Computed values

Compound; Symmetry; System; measured; Theory; Remark; Result
CaCu2Al2; P4/nmm; -; -; r²SCAN; -; "energy above hull 58 meV/atom; cohesive energy 3.69 eV/atom; states at Fermi level 0.45 per eV per atom; unenhanced Sommerfeld coefficient 5.25 mJ/(mol K²); density 4.13 g/cm³"
Ni3GaB; R-3m; -; -; PBEsol+DMFT; -; electronic heat capacity coefficient γ 6.395 mJ/(mol K²)
Zr3Nb3Sn2Pb; P-62m; -; -; PBEsol+DMFT; -; electronic heat capacity coefficient γ 34.128 mJ/(mol K²)
Sn2NbSe3Te3; P3m1; -; -; PBEsol+DMFT; -; electronic heat capacity coefficient γ 14.166 mJ/(mol K²)
Zr3NbC2N2; P-6m2; -; -; PBEsol+DMFT; -; electronic heat capacity coefficient γ 8.128 mJ/(mol K²)
Al5Sb3Te3; Pmm2; -; -; r2SCAN+rVV10, harmonic; -; "top of the phonon spectrum by r2SCAN 367 cm⁻¹; vibrational entropy at 298 K by r2SCAN 382 J/(mol K); most imaginary phonon (negative, or 0 if there is none) by r2SCAN 0 cm⁻¹; root-mean-square displacement of Sb along one axis at 0 K by r2SCAN 0.0396 Å; mean frequency of Sb's vibrations by r2SCAN 122 cm⁻¹; mean force constant of Sb by r2SCAN 153 N/m"
LaSi; Cmcm; -; "LaSi (Pnma): Sommerfeld coefficient = 5.34 mJ/(mol K²) (from the low-temperature heat capacity, on a polycrystal); LaSi (orthorhombic, Pnma): density = 5.386 g/cm³ (X-ray density)"; r²SCAN; -; "energy above hull 0.0 meV/atom; cohesive energy 5.11 eV/atom; states at Fermi level 0.46 per eV per atom; unenhanced Sommerfeld coefficient 2.18 mJ/(mol K²); density 5.35 g/cm³"
CsAuCl4; C2/c; -; -; r2SCAN+rVV10; -; "vibrational entropy (50 K) 60.0 J/(mol K); vibrational entropy (100 K) 120.6 J/(mol K); vibrational entropy (200 K) 203.4 J/(mol K); vibrational entropy (298 K) 258.0 J/(mol K); vibrational entropy (600 K) 358.8 J/(mol K); vibrational entropy (1000 K) 434.4 J/(mol K)"
Sc5GaSb2; I4/mcm; -; -; r²SCAN; -; "energy above hull 0.0 meV/atom; cohesive energy 4.37 eV/atom; states at Fermi level 0.59 per eV per atom; unenhanced Sommerfeld coefficient 11.04 mJ/(mol K²); density 5.07 g/cm³; formation energy with spin-orbit coupling -0.864 eV/atom"
Pt2Ge3; P63/mmc; -; -; r²SCAN; -; "energy above hull 53 meV/atom; cohesive energy 4.95 eV/atom; states at Fermi level 0.33 per eV per atom; unenhanced Sommerfeld coefficient 3.90 mJ/(mol K²); density 11.36 g/cm³; formation energy with spin-orbit coupling -0.339 eV/atom"
Ca3Ga2P4; C2/c; -; -; r²SCAN; -; "vibrational entropy (50 K) 19.8 J/(mol K); vibrational entropy (100 K) 77.4 J/(mol K); vibrational entropy (200 K) 185.4 J/(mol K); vibrational entropy (298 K) 263.7 J/(mol K); vibrational entropy (600 K) 412.2 J/(mol K); vibrational entropy (1000 K) 525.6 J/(mol K)"
V4Mo2Cr3; P-3m1; -; -; r²SCAN; -; "energy above hull 65 meV/atom; cohesive energy 4.49 eV/atom; states at Fermi level 0.75 per eV per atom; unenhanced Sommerfeld coefficient 16.02 mJ/(mol K²); density 7.56 g/cm³"
Ca3Y4Se8; C2/m; -; -; r2SCAN+rVV10; -; "energy above hull 21 meV/atom; cohesive energy 5.26 eV/atom; states at Fermi level 0.24 per eV per atom; unenhanced Sommerfeld coefficient 8.5 mJ/(mol K²); density 4.75 g/cm³"
TiMo5; Cmmm; -; -; PBEsol+DMFT; -; electronic heat capacity coefficient γ 6.864 mJ/(mol K²)
Ca2Pd3O5; Cmmm; at 15 GPa; -; PBEsol+DMFT; -; electronic heat capacity coefficient γ 4.94 mJ/(mol K²)
Sc2IrCoGa4; Amm2; -; -; PBEsol+DMFT; -; electronic heat capacity coefficient γ 14.392 mJ/(mol K²)
AuGa in which Pt and Pb respectively replace 4 of 12 Au and 6 of 12 Ga atoms; -; -; -; r²SCAN; it fails the test of stability; "volume change on forming from the elements -0.750 %; heat of formation -0.260 eV/atom; energy above competing phases 0.050 eV/atom"
Ba2CaAu2; P4/mbm; -; -; r²SCAN; -; "energy above hull 32 meV/atom; cohesive energy 3.26 eV/atom; states at Fermi level 0.73 per eV per atom; unenhanced Sommerfeld coefficient 8.55 mJ/(mol K²); density 6.84 g/cm³; formation energy with spin-orbit coupling -0.660 eV/atom"
Y4ZnGa3; P4/mmm; -; -; r²SCAN; -; "energy above hull 68 meV/atom; cohesive energy 3.91 eV/atom; states at Fermi level 0.47 per eV per atom; unenhanced Sommerfeld coefficient 8.80 mJ/(mol K²); density 5.79 g/cm³"
Y3MgAgAu2Ga2; Amm2; -; -; r²SCAN; -; "energy above hull 41 meV/atom; cohesive energy 3.98 eV/atom; states at Fermi level 0.50 per eV per atom; unenhanced Sommerfeld coefficient 10.53 mJ/(mol K²); density 8.04 g/cm³; formation energy with spin-orbit coupling -0.724 eV/atom"
Y3Ni7Ga2; R-3m; -; -; r²SCAN; -; "energy above hull 24 meV/atom; cohesive energy 4.69 eV/atom; states at Fermi level 0.62 per eV per atom; unenhanced Sommerfeld coefficient 17.4 mJ/(mol K²); density 7.61 g/cm³"
BaNiScSe3; C2/m; -; -; r²SCAN; -; "energy above hull 40 meV/atom; cohesive energy 4.71 eV/atom; states at Fermi level 0.23 per eV per atom; unenhanced Sommerfeld coefficient 3.30 mJ/(mol K²); density 5.54 g/cm³"
SrPtSb; P-6m2; -; -; r2SCAN+rVV10; -; "isochoric heat capacity (50 K) 39.3 J/(mol K); isochoric heat capacity (100 K) 60.6 J/(mol K); isochoric heat capacity (200 K) 70.5 J/(mol K); isochoric heat capacity (298 K) 72.9 J/(mol K); isochoric heat capacity (600 K) 74.4 J/(mol K); isochoric heat capacity (1000 K) 74.7 J/(mol K)"
LiMgAsO4; Pnma; -; -; r²SCAN; -; "isochoric heat capacity (50 K) 12.6 J/(mol K); isochoric heat capacity (100 K) 45.5 J/(mol K); isochoric heat capacity (200 K) 98.0 J/(mol K); isochoric heat capacity (298 K) 126.0 J/(mol K); isochoric heat capacity (600 K) 158.2 J/(mol K); isochoric heat capacity (1000 K) 168.0 J/(mol K)"
Ca3Ni4Ga4; I-43m; -; -; r²SCAN; -; "energy above hull 0.0 meV/atom; cohesive energy 3.80 eV/atom; states at Fermi level 0.40 per eV per atom; unenhanced Sommerfeld coefficient 10.2 mJ/(mol K²); density 5.35 g/cm³"
ordered In0.5Al0.5As; P-4m2; -; -; r2SCAN, harmonic; -; "ratio of the lowest phonon gap's upper edge to its lower (1 if there is no gap) by r2SCAN 1.2; zero-point energy by r2SCAN 35.3 meV per atom; vibrational entropy at 298 K by r2SCAN 66.0 J/(mol K)"
MgNi7; Fm-3m; -; -; r²SCAN; -; "energy above hull 65 meV/atom; cohesive energy 4.28 eV/atom; states at Fermi level 0.96 per eV per atom; unenhanced Sommerfeld coefficient 18.08 mJ/(mol K²); density 8.18 g/cm³"
BaMg2P2; I4/mmm; -; -; GGA-PBEsol; -; "lowest optical phonon at the zone centre (negative if imaginary) 61.20 cm⁻¹; mean linear thermal expansion coefficient at 300 K 16.94 10⁻⁶/K; thermal expansion coefficient across the c axis at 300 K 14.73 10⁻⁶/K; thermal expansion coefficient along the c axis at 300 K 21.35 10⁻⁶/K; mean Grüneisen parameter at 300 K 1.512; heat capacity at constant pressure at 300 K 115.80 J/(mol K)"
ordered Ta0.5Nb0.5; P4/mmm; -; Ta0.5Nb0.5 (alloy, Im-3m): Sommerfeld coefficient = 6.3 mJ/(mol K²); PBEsol+DMFT; -; electronic heat capacity coefficient γ 3.488 mJ/(mol K²)
ScHf3C2Se2; P3m1; -; -; r²SCAN; -; "energy above hull 62 meV/atom; cohesive energy 6.76 eV/atom; states at Fermi level 0.32 per eV per atom; unenhanced Sommerfeld coefficient 6.08 mJ/(mol K²); density 9.92 g/cm³; formation energy with spin-orbit coupling -1.332 eV/atom"
Sc2InN3; Pmmm; -; -; GGA-PBEsol; -; "lowest optical phonon at the zone centre (negative if imaginary) 108.5 cm⁻¹; mean linear thermal expansion coefficient at 300 K 8.941 10⁻⁶/K; mean Grüneisen parameter at 300 K 1.908; heat capacity at constant pressure at 300 K 120.90 J/(mol K); entropy at 298.15 K 114.54 J/(mol K)"
K3Ag2MgF9; P4/mmm; -; -; r²SCAN; -; "energy above hull 29 meV/atom; cohesive energy 3.72 eV/atom; states at Fermi level 0.21 per eV per atom; unenhanced Sommerfeld coefficient 7.3 mJ/(mol K²); density 3.88 g/cm³"